Simulation summary

Calculations on monoclinic calcium tantalum oxide (CaTa$_4$O$_8$) in No. 8 with HSE06 yield a theoretical band gap of 0.00 eV. Calculations on rhombohedral ordered Cd$_{0.75}$Mg$_{0.25}$Se in No. 160 with HSE06 yield an E$_{form}$ of -0.92 eV atom⁻¹. Calculations on monoclinic intermetallic Nb$_2$W in No. 12 with TM yield a mean atomic volume of 17.0 Å³ per atom. With r2SCAN+U+rVV10, we obtain for triclinic cesium sodium titanium chloride (CsNa$_2$TiCl$_6$) in No. 1 a volume magnetization μ$_{0M}$ of 0.043 T. With HSE06, we obtain for Si$_{0.41}$Sc$_{0.22}$Ta$_{0.21}$La$_{0.16}$O$_{1.67}$N$_{0.16}$ glass (remark: a learned potential made the glass) a theoretical electronic band gap taking tail states into account of 4.439 eV. With r²SCAN, we obtain for B11 TiAg in P4/nmm (at 600 K) a third-order force as a percentage of the second-order force for classical thermal displacements of 22, a 4ph percentage of the scattering rate of heat-carrying modes of 18 and a wave-like tunneling share of κ$_L$ in percent of 3. With G₀W₀@r2SCAN, with spin-orbit coupling where it matters, at 300 K, we obtain for tetragonal MgZnSi$_2$P$_4$ in No. 82 a m*$_{DOS}$ (electrons, G0W0) of 0.39 m0. Calculations on 4Hb-tantalum diselenide in No. 194 with SCAN yield a density of electronic states g(E) within roughly 0.4 eV on either side of the Fermi level of 0.531 states/eV per atom. With r²SCAN, we obtain for orthorhombic La$_3$BS$_6$ in No. 36 an elastic tensor component C$_{44}$ of 20.4 GPa, an elastic tensor component C$_{55}$ of 18.6 GPa and an elastic tensor component C$_{66}$ of 22.6 GPa. With rVV10, we obtain for triclinic C$_{16}$H$_8$F$_6$O$_6$S$_2$ in No. 2 (at 1.5 GPa) a mean atomic volume of 10.2 Å³ per atom. When C16H8F6O6S2 (P-1) at ambient pressure is measured, the volume is 11.34 Å³/atom (100 K, diffraction). Calculations on monoclinic tantalum tetrachloride in No. 12 with HSE06 yield a theoretical direct gap E$_g$^dir of 2.15 eV, a theoretical band gap including spin-orbit coupling of 2.09 eV and a theoretical minimum direct band gap with spin-orbit coupling of 2.13 eV. Calculations on free carriers (electrons) in orthorhombic lanthanum bismuth titanium oxide (La$_2$Bi$_2$Ti$_3$O$_{12}$) in No. 42 with r2SCAN with spin–orbit coupling yield a S at carrier concentration 1e+18 cm⁻³ and T = 900 K of -576 uV/K, a S at carrier concentration 1e+19 cm⁻³ and T = 900 K of -379 uV/K, a S at carrier concentration 1e+20 cm⁻³ and T = 900 K of -192 uV/K and a S at carrier concentration 1e+21 cm⁻³ and T = 900 K of -87 uV/K. Calculations on the (001) surface of orthorhombic intermetallic ScNbCo$_2$Bi$_2$ in No. 31 (Co-terminated, with NbBi beneath and, on the other side, Co-terminated, with ScBi beneath) with r²SCAN yield an average surface energy of 1.69 J/m² and a half the trace of the mean surface stress tensor (tensile positive) of 0.7 N/m. With r²SCAN, we obtain for Ta$_{67}$N$_{33}$ glass (remark: a learned potential made the glass; some cells are partly ordered) a density ρ of 14.6 g/cm3. Calculations on hole transport in calcium-intercalated graphite (CaC$_6$) with HSE06 with spin–orbit coupling yield a S at carrier concentration 1e+18 cm⁻³ and T = 600 K of -3 uV/K, a S at carrier concentration 1e+19 cm⁻³ and T = 600 K of -3 uV/K, a S at carrier concentration 1e+20 cm⁻³ and T = 600 K of -3 uV/K and a S at carrier concentration 1e+21 cm⁻³ and T = 600 K of -3 uV/K. Calculations on Bi substituting for Si (next to 4 C) in Si2C in I-4m2 (1 in 20) with PBEsol+SOC yield a density of electronic states g(E) within roughly 0.4 eV on either side of the Fermi level of 0.249 states/eV per atom. With HSE06 with spin–orbit coupling, we obtain for holes in CsBePO4 in Pnma a S at carrier concentration 1e+18 cm⁻³ and T = 900 K of 752 uV/K, a S at carrier concentration 1e+19 cm⁻³ and T = 900 K of 554 uV/K, a S at carrier concentration 1e+20 cm⁻³ and T = 900 K of 356 uV/K and a S at carrier concentration 1e+21 cm⁻³ and T = 900 K of 162 uV/K. With HSE06, we obtain for a random mixed crystal of WSe$_{0.5}$S$_{1.5}$ in No. 194 a theoretical band gap of 1.56 eV. With PBEsol, we obtain for PtCu4 in I4/mmm a lowest optical-branch frequency at the BZ center (negative for an imaginary mode) of 102.7 cm^-1. Calculations on orthorhombic intermetallic Y$_4$ScAg$_3$ in No. 47 with r²SCAN yield an Y 4d orbital occupancy per atom of 2.2, an occupied Y 4d band center relative to the Fermi level of -1.62 eV, a Sc 3d orbital occupancy per atom of 1.7, an occupied Sc 3d band center relative to the Fermi level of -1.01 eV, an Ag 4d orbital occupancy per atom of 9.7 and an occupied Ag 4d band center relative to the Fermi level of -5.19 eV. Calculations on orthorhombic intermetallic W$_2$Co$_5$Ir$_5$ in No. 51 (2 + 2 superlattice) with SevenNet-0 (machine-learned potential) yield a Hill-averaged shear modulus G$_H$ of 50.40 GPa, a Young's modulus (Voigt–Reuss–Hill average) of 141.8 GPa, a Voigt-Reuss-Hill Poisson ratio ν$_{VRH}$ of 0.407, a longitudinal wave velocity of the polycrystalline aggregate of 4.375 km s⁻¹, a v$_t$ (polycrystal) of 1.732 km s⁻¹ and an elastic Debye temperature θ$_D$ of 246.2 K. Calculations on tetragonal intermetallic Cu$_5$Zn$_4$Al in No. 123 with r²SCAN yield a compression modulus of 136 GPa. Calculations on an isolated Sc solute atom in hexagonal intermetallic Co$_2$Al$_5$ in No. 194 with r²SCAN (remark: it replaces Al; with a chemical potential of -0.24 eV for the replaced atom) yield a solution energy referenced to the solute's elemental chemical potential of -0.29 eV. With r²SCAN, we obtain for Br$_3$CdCl$_3$RbSb in P1, #1 (remark: without LO-TO splitting) a highest optical phonon frequency at Γ of 228 cm^-1. Calculations on La2YScS6 in P21/c (at 600 K) with r²SCAN yield an a-axis lattice thermal conductivity of 0.84 W/(m K), a LTC along the b-axis of 1.1 W/(m K) and a LTC along the c-axis of 0.91 W/(m K). With rSCAN, we obtain for cubic vanadium iridium silicide (VIrSi) in No. 216 a mean atomic volume of 15.6 Å³ per atom. With r2SCAN+U, we obtain for Sr2TiMoO6 in C2/m a ΔE to next VB (same spin) of 0.00 eV. With r²SCAN, we obtain for trigonal barium calcium platinum arsenide (BaCaPt$_2$As$_2$) in No. 164 a hyperbolic bandwidth of 0.30 eV and an average imaginary part of the interband relative permittivity (800–2500 nm) of 11. With r2SCAN+U+rVV10, we obtain for RbCo2PdBr8 in P-1 a N$_v$ at room temperature of 4.1e+19 per cm³, a ΔE to next VB (same spin) of 0.41 eV and a separation of the valence-band edges of the two spin channels of 0.37 eV. Calculations on cubic Zn$_4$P$_6$N$_{12}$Te in No. 217 with HSE06 yield a theoretical direct gap E$_g$^dir of 5.87 eV, a theoretical band gap including spin-orbit coupling of 5.64 eV and a theoretical minimum direct band gap with spin-orbit coupling of 5.72 eV. With r²SCAN, we obtain for the (001) surface of LaPd2Ge2 in I4/mmm (ending in half a plane of La over Ge) a specific surface energy of 1.30 J/m². Calculations on monoclinic lead tin telluride (Pb$_5$SnTe$_6$) in No. 12 (+2.25% biaxial strain in the (100) plane) with PBEsol yield a lowest optical-branch frequency at the BZ center (negative for an imaginary mode) of 15.05 cm^-1.